With r2SCAN + SOC, we obtain for KCuO (I4/mmm) (remark: The undoped crystal's own electrons and holes change the coefficient by 10 μV/K or more up to 10¹⁸ per cm³ at 900 K, and the second set's often at heavier doping and lower temperature too. Those values hang on the gap, and on giving electrons and holes the same relaxation time. r2SCAN usually makes a gap too narrow; The holes are so heavy that they may hop rather than move in bands, which the calculation assumes) a relaxation-time-normalized electrical conductivity of the undoped crystal at 900 K of 0.00081 ×10¹⁸ per Ω m s. Calculations on SnV2Nb (Ama2, No. 40) with r²SCAN yield a Nb-site μ_spin magnitude (incl. SOC) of 0.19 μB and a net spin magnetic moment including spin–orbit interaction of 1.03 μB per formula unit. With r2SCAN+rVV10, we obtain for a Sn (100) coating on SrF2 (110) (remark: this method failed a lab check: a work of adhesion's change between two substrates) a work of separation of 0.320 J m⁻², an interfacial work of adhesion (bounded above by 2γ of the metal) of 0.325 J m⁻² and a contact angle (CA) of 117 deg. With LDA, we obtain for VSnSe2Te2 (P3m1, No. 156) a net magnetic moment μ of 0.12 μB per atom. With r²SCAN, we obtain for UB12 (Fm-3m) a principal component of the electric field gradient at the boron site of -0.79 ×10²¹ V/m², an EFG asymmetry parameter η at the B site of 0.94, a B quadrupolar coupling constant CQ (absolute value) of 0.774 MHz and a max. NQR freq. (B) of 0.440 MHz. Calculations on Ti3CuNa3S8 (R-3m, No. 166) with r²SCAN yield a principal component of the electric field gradient at the sodium site of -0.45 ×10²¹ V/m², an EFG asymmetry parameter η at the Na site of 0.58, a Na quadrupolar coupling constant CQ (absolute value) of 1.13 MHz, a max. NQR freq. (Na) of 0.596 MHz, a principal component of the electric field gradient at the copper site of 2.10 ×10²¹ V/m² and an EFG asymmetry parameter η at the Cu site of 0.00. Calculations on 15R-SiC (R3m) (+0.8% uniaxial strain along [11-20]) with HSE06 yield a softest optical mode frequency at q = 0 (negative if unstable) of 169.0 cm-1. With r2SCAN+rVV10, we obtain for ZrPbTl3Te4I (P4_1, No. 76) a heat of formation of -0.64 eV per atom. Calculations on Ti5Si (R32, No. 155) with r²SCAN yield a principal component of the electric field gradient at the silicon site of -3.17 ×10²¹ V/m² and an EFG asymmetry parameter η at the Si site of 0.00. Calculations on CaSb2O6 (10-12) with a Si (100) overlayer with r2SCAN+rVV10 yield a work of separation of 2.16 J m⁻², a minimum atom–atom distance between film and substrate of 1.68 Å and an interface dipole of 0.73 eV. Calculations on PbYb (P4/mmm, No. 123) with r²SCAN yield a real part of the relative permittivity at 633 nm of -8.9 and an imaginary dielectric function ε2(633 nm) of 12. Calculations on Sc3AsS2 (P-3m1, No. 164) with r²SCAN yield a bare Drude plasma energy of 5.01 eV, a minimum Drude plasma frequency over polarization directions of 4.62 eV, a lowest bulk plasmon energy of 18.87 eV, an αs (opaque sample) of 48 %, a visible light transmittance of a 10 nm film of 59 % and an energy width ΔE of the hyperbolic window of 0.00 eV. Calculations on the (105) surface of Co2Be (I4/mmm) with r²SCAN yield a specific surface energy of 2.72 J m⁻². Calculations on interstitial H in CaY2S4 (Pnma) with HSE06 yield a (1+/1−) level relative to the valence band maximum of 1.95 eV and a (1+/1−) level's depth below the conduction band minimum of 0.51 eV. With r2SCAN+U, we obtain for Ac4NiGa3O12 (I4/mmm) an energy above hull (E_hull) of 19 meV per atom, a ρ of 9.32 g/cm^3 and a formation energy per atom including spin-orbit coupling of -2.884 eV per atom. With Boltzmann equation in r2SCAN, we obtain for VMg5O6 (C2/m, No. 12) (remark: without scattering by spins) a maximum-to-minimum directional phonon thermal conductivity ratio at 300 K from the r²SCAN functional of 1.2, a κ_lat along the lowest-conductivity axis (T = 300 K, r²SCAN) of 28.01 W/m·K and a r2SCAN BTE lattice thermal conductivity at 300 K, averaged over x, y and z of 30.43 W/m·K. With r²SCAN, we obtain for Co4GeSi3 (P21/m) (no spin) a ρ of 6.96 g/cm^3, an atomisation energy per atom of 4.89 eV per atom and a DOS(EF) of 0.549 per eV per atom. Calculations on holes in K3CaHP2O8 (C2/m) with HSE06 + SOC yield a thermoelectric power at 300 K and a carrier density of 1e+18 cm⁻³ of 675 uV/K, a thermoelectric power at 300 K and a carrier density of 1e+19 cm⁻³ of 477 uV/K, a thermoelectric power at 300 K and a carrier density of 1e+20 cm⁻³ of 281 uV/K and a thermoelectric power at 300 K and a carrier density of 1e+21 cm⁻³ of 114 uV/K. Calculations on ordered CdSb0.5As0.5 (P2_1/c, No. 14) with HSE06 yield a computed Eg (direct) of 0.48 eV. Calculations on RhHgRbCl6 (P312, No. 149) with HSE06 yield a computed Eg (direct) of 3.62 eV, a computed band gap with SOC of 3.57 eV and a computed min. direct gap (incl. SOC) of 3.59 eV. Calculations on Ni2La2O5 (C2/c, No. 15) with r2SCAN+U yield an electron effective mass m* of 2.40 m0. Calculations on a random solid solution of Sc0.75V0.25B2 (P6/mmm, No. 191) with r²SCAN yield a ΔE_mix of -2.7 meV per atom, a solid-solution interaction parameter W of -0.044 eV per shared site, a ρ of 4.01 g/cm^3 and a V/V_Vegard − 1 of -0.6 %. With r2SCAN+rVV10, we obtain for MgAlH5 (C2221) a ρ of 1.52 g/cm^3, a formation energy ΔEcp relative to the most competing phases of 8 meV per atom and an atomisation energy per atom of 2.62 eV per atom. Calculations on free holes in VMgLiO4 (Cmcm, No. 63) with r2SCAN + SOC yield a (PF/τ)_max (300 K, abs(S) ≥ 100 μV/K) of 12 ×10¹⁰ W/(m K² s). With r2SCAN+rVV10, we obtain for YbRbS2 (R-3m, No. 166) an intensity reflection coefficient at 450 nm of 18 %, an intensity reflection coefficient at 550 nm of 13 %, an intensity reflection coefficient at 633 nm of 12 % and an intensity reflection coefficient at 650 nm of 12 %. With r2SCAN + SOC, we obtain for BeSr2Si2O7 (P-42_1m, No. 113) a valence-band spin splitting Δv of 2 meV and a magnitude of the conduction-band spin splitting of 0.00 meV. Calculations on HfTiInC (P63mc) with r²SCAN yield a ρλ product along the least favorable axis of 79.1 ×10⁻¹⁶ Ω m². Calculations on Hf2S3 (Cc, No. 9) with r²SCAN yield a density of states at the Fermi energy including spin-orbit interaction of 0.42 per eV per atom and a cohesive energy per atom with spin-orbit coupling (SOC) of 5.93 eV per atom. With HISS, we obtain for tetragonal TiBaO3 a cell volume per atom of 12.7 Å^3/atom. Experimentally, TiBaO3 (P4mm) has a volume of 12.86 Å³/atom (diffraction). Calculations on holes in Cu2CdSnTe4 (I-42m) with HSE06 + SOC yield a (PF/τ)_max (600 K, abs(S) ≥ 100 μV/K) of 15 ×10¹⁰ W/(m K² s) and a (PF/τ)_max (900 K, abs(S) ≥ 100 μV/K) of 31 ×10¹⁰ W/(m K² s). Calculations on n-type conduction in monoclinic Na2CO3 with r2SCAN + SOC yield a maximum PF/τ at 300 K of 3.3 ×10¹⁰ W/(m K² s), a maximum PF/τ at 600 K of 9.0 ×10¹⁰ W/(m K² s) and a maximum PF/τ at 900 K of 16 ×10¹⁰ W/(m K² s). Calculations on TiTaSe (P4/nmm) with r2SCAN+rVV10 yield a ⟨q_Bader⟩(Ti) of 1.20 e, a ⟨q_Bader⟩(Ta) of -0.08 e and a ⟨q_Bader⟩(Se) of -1.11 e.